First-principles data

We ran r²SCAN on Ba2CuF7 (C2/c) and found that its nearest neighbours (Cu–F) is 1.76 Å and its nearest neighbours (Ba–F) is 2.64 Å.
When calcium tellurite (CaTeO3) (P2_1) is calculated with HSE, the calculated band gap is 4.42 eV.
We ran vdW-DF2 on lithium metagermanate (Li2GeO3) (Cmc2_1) and found that its volume is 11.3 Å³/atom. In experiments on it, the volume is 10.66 Å³/atom (diffraction).
We ran r²SCAN with HSE06 band edges on Dy_Tl in Li5TlO4 (P4_2/nmc) and found that its zero phonon line (electron capture at charge +1) is 2.42 eV, its relaxation energy (electron capture at charge +1) is 1.14 eV, its mean phonon energy (electron capture at charge +1) is 50 meV, its lower bound on the Huang Rhys factor (electron capture at charge +1) is 22.7, its classical barrier to nonradiative capture (electron capture at charge +1) is 0.36 eV and its emission peak if radiative (electron capture at charge +1) is 1.28 eV.
We ran r²SCAN+rVV10 on melt-quenched amorphous 80ZrO2·14.7HfO2·5.3Ta2O5 (remark: a learned potential made the glass) and found that its harmonic heat capacity (100 K) is 0.153 J/(g K), its harmonic heat capacity (150 K) is 0.241 J/(g K), its harmonic heat capacity (200 K) is 0.309 J/(g K), its harmonic heat capacity (250 K) is 0.359 J/(g K), its harmonic heat capacity (300 K) is 0.396 J/(g K) and its harmonic heat capacity (400 K) is 0.442 J/(g K).
When RbLaTl2Br6 (R3) is calculated with G0W0+BSE (remark: doubtful), the binding energy of the lowest direct exciton is 1.169 eV, the energy of the lowest bright exciton is 5.216 eV and the refractive index at 589 nm with excitons is 1.847.
We ran r²SCAN+rVV10 on amorphous Ge68Ti22Si10 oxide (remark: a learned potential made the glass) and found that its density is 3.443 g/cm³, its Young's modulus is 51.927 GPa, its mean coordination of the cations is 4.205, its mean bond length is 1.759 Å and its formation energy is -2.169 eV/atom.
When K2UGeTe4 (P2/m) is calculated with r²SCAN+rVV10 shifted to the HSE06 gap, the refractive index at 589 nm (nearly perpendicular to the ab plane) is 2.73, the refractive index at 589 nm (at 4° from a) is 3.48 and the refractive index at 589 nm (along b) is 3.76.
When V2Mn3Al (Cmmm) is calculated with r²SCAN, the shear modulus is 85 GPa and the Young's modulus is 199 GPa.
When Ga_Se in chalcopyrite AGSe is calculated with r²SCAN+rVV10 with HSE06 band edges (remark: further charges may be stable), the zero phonon line (hole capture at charge 0) is 0.75 eV, the relaxation energy (hole capture at charge 0) is 0.21 eV, the mean phonon energy (hole capture at charge 0) is 17 meV, the lower bound on the Huang Rhys factor (hole capture at charge 0) is 12.6, the classical barrier to nonradiative capture (hole capture at charge 0) is 0.35 eV and the emission peak if radiative (hole capture at charge 0) is 0.54 eV.
We ran HSE06+D3(BJ) on C5H4N2O3S2 (P-1) (-2.4% biaxial strain in the (001) plane) and found that its mean electron mass is 2.24 m_e.
We ran r²SCAN on La2Ti2O5Se2 (C2/m) (at 300 K) and found that its median speed (heat carriers along the best direction) is 2.2 km/s and its median lifetime (heat carriers along the best direction) is 4.3 ps.